Calculated properties

We ran r²SCAN on Hf2Re3Al [P63/mmc] and found that its bulk modulus K is 236 GPa. We ran r²SCAN on YMgZn2 [P63/mmc] and found that its bulk modulus K is 65 GPa. We ran r²SCAN on ordered Zr0.5Ti0.5 [Amm2] and found that its bulk modulus K is 103 GPa. As measured, Zr0.5Ti0.5 (alloy, P63/mmc) has a bulk modulus of 93.4 GPa (298 K, ultrasonic sound velocities). When Be7B3 [Im-3m] is calculated with r²SCAN, the bulk modulus K is 153 GPa. When LaAuS2 [Pbcm] is calculated with r²SCAN, the bulk modulus K is 54 GPa. When LiVP2O7 (lithium vanadium pyrophosphate) [P21] is calculated with r²SCAN+U, the bulk modulus K is 70 GPa. When Ta4Nb4Pt [I4/mmm] is calculated with r²SCAN, the bulk modulus K is 206 GPa. We ran r²SCAN on RbK2AuO2 [Pnnm] and found that its bulk modulus K is 26 GPa. When In2Se2S [I41md] is calculated with r²SCAN+rVV10, the bulk modulus K is 20 GPa. When DyAgSb2 [P4/nmm] is calculated with r²SCAN, the bulk modulus K is 72 GPa. When Y6C2SeS3 [C2/m] is calculated with r²SCAN, the bulk modulus K is 99 GPa. When HfTaCAs [P-6m2] is calculated with r²SCAN, the bulk modulus K is 210 GPa.